r²SCAN+rVV10 run on triclinic SnAgH2F8 [P-1] finished: conduction-band effective mass at 2° to the b direction = 45 m₀
HSE06+SOC run on cubic Ga7InSb8 [F-43m], CB electrons finished: peak τ-scaled power factor σS²/τ at 300 K under the constraint abs(S) ≥ 100 μV K⁻¹ = 0.67 ×10¹⁰ W/(m K² s)
r2SCAN meta-GGA run on triclinic Li2Rb2SiO4 [P-1] finished: rms vibrational amplitude of rubidium along a single axis at T = 0 K = 0.051 angstrom, rms vibrational amplitude of lithium along a single axis at T = 0 K = 0.079 angstrom, rms vibrational amplitude of silicon along a single axis at T = 0 K = 0.044 angstrom, rms vibrational amplitude of oxygen along a single axis at T = 0 K = 0.062 angstrom
HSE06+D3 run on orthorhombic Be4PoTe3 [Pmn21] finished: ΔH_f = -0.4 eV/atom
rev-vdW-DF2 run on 3R-WS2, +4.5% biaxial strain in the (0001) plane finished: frequency of the lowest Γ-point optical mode (negative values denote imaginary frequencies) = 276.2 cm-1, mean κ_lat (T = 300 K) = 77.14 W/(m K), κ_ph(300 K) perpendicular to the c axis = 113.9 W/(m K), mean κ_lat of the monoisotopic crystal at T = 300 K = 97.11 W/(m K); vs experiment: unstrained WS2 (P63/mmc): thermal conductivity = 53 W/(m K) (bilayer), thermal conductivity = 124 W/(m K) (in the basal plane, 295 K)
r2SCAN meta-GGA run on HfTiAl4 [F-43m] (remark: doubtful) finished: electron-phonon interaction constant lambda = 0.057, 300 K electron mean free path = 34.37 nm
HSE06 hybrid DFT run on gamma-GaSe [R3m], Br on Se's site, site 3a at 0 0 0.29 finished: (+/0) CTL above the VBM = 1.33 eV, (+/0) CTL below the CBM = 0.50 eV, (0/−) CTL above the VBM = 1.37 eV, (0/−) CTL below the CBM = 0.46 eV
SOGGA run on orthorhombic Pd3Zr3TiHf2Mg3 [Cmm2] finished: electronic density of states near the Fermi level (within about 0.4 eV) = 0.614 states/eV per atom
r2SCAN meta-GGA run on calcite-type InBO3, at 300 K finished: κ_L along a in a single 100 nm grain = 10 W/(m K), b-axis κ_ph within one 100 nm crystallite = 10 W/(m K), c-axis κ_ph within one 100 nm crystallite = 8.8 W/(m K)
r2SCAN meta-GGA run on monoclinic Al2Pd8Si [C2/m] finished: occupation n_4d per Pd atom = 9.3, occupied Pd 4d band center relative to the Fermi level = -3.02 eV, occupation n_3p per Al atom = 2.0, occupied Al 3p band center relative to the Fermi level = -3.79 eV, occupation n_3p per Si atom = 2.6, occupied Si 3p band center relative to the Fermi level = -4.34 eV
r²SCAN+rVV10 run on SrCa2Se3 [Immm] finished: Ca–Se nearest-neighbor distance = 2.95 angstrom, Sr–Se nearest-neighbor distance = 3.02 angstrom
r²SCAN+rVV10 run on Cd0.5Mg0.5Se [P63mc], random alloy finished: average Cd–Se nearest-neighbor distance = 2.64 angstrom, average Mg–Se nearest-neighbor distance = 2.57 angstrom
r2SCAN meta-GGA run on L12 Pt3Fe [Pm-3m] finished: mean phonon frequency ⟨ω⟩ for Fe atoms = 173 cm-1, mean phonon frequency ⟨ω⟩ for Pt atoms = 122 cm-1
r2SCAN meta-GGA run on SrSnO3 [R-3] (remark: without LO-TO splitting) finished: top zone-centre optical mode = 618 cm-1
r²SCAN+U+rVV10 run on monoclinic MnB2F8 [C2/m] finished: site-averaged Mn spin moment (incl. induced contributions) = 5 Bohr magnetons
HSE06 hybrid DFT run on Ag2Cu7 [C2/m] finished: electronic density of states near the Fermi level (within about 0.2 eV) = 0.204 states/eV per atom
GGA-PBEsol run on hexagonal CdCuAgY3Al3 [P-6] finished: electronic density of states near the Fermi level (within about 0.2 eV) = 0.509 states/eV per atom
r2SCAN meta-GGA run on orthorhombic ScSmO3 [Pnma] finished: high-frequency dielectric constant = 4.47
r2SCAN meta-GGA run on trigonal WScYO6 [P-31c] finished: high-frequency dielectric constant = 4.48, phonon contribution to the static permittivity = 23.7, refraction index = 2.12, birefringence = 0.187, below-gap reflectance = 0.128, α_el = 14.7 Å³ per formula unit
dielectric-dependent PBE0 run on amorphous Ta1O2.14N0.24 on 4H-SiC (remark: a learned potential made the glass) finished: calculated band gap of the dielectric = 4.78 eV
r2SCAN meta-GGA run on tetragonal Ir5MgY2B2 [P4/mbm] finished: density of states at the Fermi level with spin-orbit coupling = 0.32 per eV per atom, cohesive energy with SOC = 6.16 eV/atom
r²SCAN+rVV10 shifted to the HSE06 gap run on monoclinic Nb2CsPS10 [Pc] finished: static index of refraction (electronic only) = 2.42, high-frequency dielectric constant = 5.87, optical constant n at 589 nm = 2.59, double refraction at long wavelengths = 0.235, birefringence at 589 nm = 0.354, energy at which direct absorption first reaches 1 per micrometre = 2.54 eV
r²SCAN+U run on orthorhombic MoZnMgO4 [Imma] finished: electron effective mass = 5.10 m₀
r2SCAN meta-GGA run on cubic CoEuNaH6 [F-43m] finished: total magnetic moment per atom = 0.8 Bohr magnetons per atom
r2SCAN meta-GGA run on monoclinic Ga2RhSc8 [C2/m] finished: ΔH_f = -0.5 eV/atom
GGA-PBEsol run on MgZrS2 [P63/mmc] finished: single-crystal elastic constant C33 = 212.1 GPa, single-crystal elastic constant C44 = 76.69 GPa, ν (Hill average) = 0.239, polycrystalline longitudinal sound velocity = 6.803 km/s, transverse wave speed c_T in a polycrystalline solid = 3.984 km/s, Debye temperature (elastic) = 508.8 K
r2SCAN meta-GGA run on tetragonal AlNb5Sb2 [I4/mcm] finished: first-neighbor distance r(Al–Al) = 2.62 angstrom, first-neighbor distance r(Nb–Nb) = 2.62 angstrom, Nb–Al nearest-neighbor distance = 2.78 angstrom, Nb–Sb nearest-neighbor distance = 2.80 angstrom
DFT-LDA run on hexagonal BN [P-6m2], at 1.5 GPa finished: V/N = 8 Å^3/atom; vs experiment: BN (F-43m) at ambient pressure: volume = 5.91 Å³/atom (diffraction)
HSE06 hybrid DFT run on cubic Ti4AlS8 [F-43m] finished: largest magnitude of the magnetisation integrated over one Ti-centred atomic sphere = 0.62 Bohr magnetons
r2SCAN meta-GGA run on cubic Y3BBr3 [I4132], (3 1 0) facet finished: surface energy σ = 0.6 J m⁻²
r2SCAN meta-GGA run on tetragonal Np2AgLiO2Te2 [P-4m2] finished: atomization energy per atom = 4.99 eV/atom, ρ = 8.67 g/cm³, formation energy E_f calculated with spin–orbit coupling (SOC) = -2.011 eV/atom
r²SCAN shifted to the HSE06 gap run on trigonal SnMgF6 [P312] finished: static index of refraction (electronic only) = 1.44, high-frequency dielectric constant = 2.07, optical constant n at 589 nm = 1.44, double refraction at long wavelengths = 0.005, birefringence at 589 nm = 0.005, ν_d = 94